La2MgHfO6 [R-3] / r2SCAN shifted to the HSE06 gap / refractive index perpendicular to the c axis at 589 nm 2.07 / refractive index along the c axis at 589 nm 1.99
RbNaTl2I4 [No. 10] / r2SCAN+rVV10 / mean Rb Bader volume 28.3 Å3 / mean Na Bader volume 11.4 Å3 / mean Tl Bader volume 34.4 Å3 / mean I Bader volume 56.2 Å3
tau-manganese aluminum / r²SCAN / current spin polarisation (positive for majority spin) 0.00 % / lowest intraband plasma frequency over all polarization directions 3.30 eV / highest Drude plasma frequency along any direction 5.44 eV / ρ0λ 15.3 10⁻¹⁶ Ω m² / (ρλ)_min (best transport axis) 9.4 10⁻¹⁶ Ω m² / ρ0λ along the worst transport axis 22.3 10⁻¹⁶ Ω m²
HfNi4Pd [No. 216] / r²SCAN / ωp 3.11 eV / Fermi-surface rms average of vF 2.29 ×10⁵ m/s / ρ·λ 14.2 ×10⁻¹⁶ Ω m² / current spin polarisation P -13 %
tetragonal tungsten trioxide [No. 130], Va_O^{0} defect, 4c site (0.25, 0.25, 0.5), under O-rich conditions / r²SCAN / unrelaxed defect formation energy 5.71 eV / change in total magnetic moment 0.0 μ_B
FeCo2NiSe6 [No. 146] / HSE / electronic DOS in a window of about ±0.4 eV centered on the Fermi energy 0.297 states/eV per atom
Ba4Pt2ZnCuSb4 [No. 44] / MACE-MPA-0 (machine-learned potential) / Debye characteristic temperature from elastic data 192.4 K
seligmannite (PbCuAsS3) / optB88-vdW / average volume per atom 23.1 Å^3/atom; vs observed: volume = 22.44 Å³/atom (diffraction)
CaMo0.25Fe0.75O3 [No. 62], disordered solid solution / r2SCAN+U / heat of mixing -105.4 meV atom⁻¹ / regular-solution coefficient of the mixing energy -2.809 eV per shared site / theoretical density 4.52 g cm⁻³ / volume expansion relative to Vegard's rule 2.5 %
CuIn4AlTe8 [No. 111] / B3LYP / computed minimum vertical band gap 1.401 eV
Cr2NiB2 [No. 71] / MACE-MPA-0 (machine-learned potential) / formation energy from the elements -0.36 eV per atom
La3Pd4Al4 [No. 71] / r²SCAN / ρ × λ (worst axis) 22.5 ×10⁻¹⁶ Ω m²
sodium hydride (NaH) [No. 194] / DFT-LDA / average volume per atom 13.2 Å^3/atom; vs observed: NaH (Fm-3m): volume = 14.53 Å³/atom (diffraction)
Rb2Y2NpSe6 [No. 12] / r2SCAN+rVV10 / maximum spin moment within an atomic sphere 3.05 μ_B
Ca2ZrO4 [No. 55] / r²SCAN / electron effective mass along c 0.61 m_e / me*[100] 1.2 m_e / effective electron mass in the b direction 2.5 m_e
Pt4SeS3 [No. 115], p-type carriers / HSE06 + spin-orbit coupling / Seebeck coefficient at room temperature and a carrier concentration of 1e+18 cm⁻³ 473 μV K⁻¹ / Seebeck coefficient at room temperature and a carrier concentration of 1e+19 cm⁻³ 282 μV K⁻¹ / Seebeck coefficient at room temperature and a carrier concentration of 1e+20 cm⁻³ 144 μV K⁻¹ / Seebeck coefficient at room temperature and a carrier concentration of 1e+21 cm⁻³ 93 μV K⁻¹